BiCaO₆Ru (space group P-31c) by r²SCAN => largest spin moment within a sphere 1.44 μB
CoNi₂O₆Te (space group R3) by r2SCAN+U => largest spin moment within a sphere 2.59 μB
Fe₃Ir₂Rh (space group Cmmm) by r²SCAN => largest spin moment within a sphere 3.39 μB
Hf2CoIr2CuGa2 (space group P-4m2) by r²SCAN => largest spin moment within a sphere 1.57 μB
BaCu₄O₁₇P₄Ti (space group P4/nmm) by r2SCAN+U => largest spin moment within a sphere 0.73 μB, best other order less best altermagnet -1.3 meV per magnetic atom [lab value: BaCu4O17P4Ti (P4212): ordered moment = 0.8 μB (for Cu, on each Cu site, at 1.5 K, by neutron diffraction, on a powder)]
CaCoIrP₂ (space group I-4m2) by r²SCAN => largest spin moment within a sphere 1.14 μB
Cs3Ba2UTe6 (space group C2/m) by r2SCAN+rVV10 => largest spin moment within a sphere 1.69 μB
C₃Cr₂Ga₃Ti₄ (space group C2/c) by r²SCAN => largest spin moment within a sphere 1.49 μB, best other order less best altermagnet -95 meV per magnetic atom
HfTi2Au6 (space group C2/m) by r²SCAN => largest spin moment within a sphere 0.68 μB
CoO₄Pa (space group P4/nbm) by r2SCAN+U => largest spin moment within a sphere 2.91 μB
CoGeTi (space group P-62m) by r²SCAN => largest spin moment within a sphere 1.17 μB
Cl₆CrNaZn (space group P-31c) by r2SCAN+U => largest spin moment within a sphere 2.74 μB
MnScN2 (space group C2/m) by r²SCAN => largest spin moment within a sphere 3.19 μB
F₅NaTc (space group C2/c) by r²SCAN => largest spin moment within a sphere 1.66 μB, mean spin splitting in the top 1 eV of filled states 0.013 eV, mean spin splitting in the bottom 1 eV of empty states 0.009 eV, best other order less best altermagnet 0.0 meV per magnetic atom
NiPt₄V₃ (space group Pmmm) by r²SCAN => largest spin moment within a sphere 1.57 μB
HfMn2Pt5 (space group I4/mmm) by r²SCAN => largest spin moment within a sphere 3.98 μB
Gd₂Ge₃Zn₆ (space group P-62m) by r²SCAN => largest spin moment within a sphere 7.11 μB, best other order less best altermagnet -3.3 meV per magnetic atom
Fe₂RbSe₃ (space group Cmcm) by r2SCAN+rVV10 => largest spin moment within a sphere 3.18 μB, best other order less best altermagnet -4.4 meV per magnetic atom
HfFe2Si2 (space group Pbcm) by r²SCAN => largest spin moment within a sphere 2.11 μB, best other order less best altermagnet -18 meV per magnetic atom
NiTe₆V₂ (space group C2/m) by r2SCAN+rVV10 => largest spin moment within a sphere 0.82 μB
AsCoO₆Sb (space group P-31c) by r2SCAN+U => largest spin moment within a sphere 2.68 μB, mean spin splitting in the top 1 eV of filled states 0.015 eV, mean spin splitting in the bottom 1 eV of empty states 0.003 eV, best other order less best altermagnet 1.9 meV per magnetic atom
Ti5Pt6Cu (space group Immm) by r²SCAN => largest spin moment within a sphere 0.70 μB
scheelite-type GeO₄U by r2SCAN+U => largest spin moment within a sphere 1.71 μB
CoHf₄Pd (space group P4/mcc) by r²SCAN => largest spin moment within a sphere 0.32 μB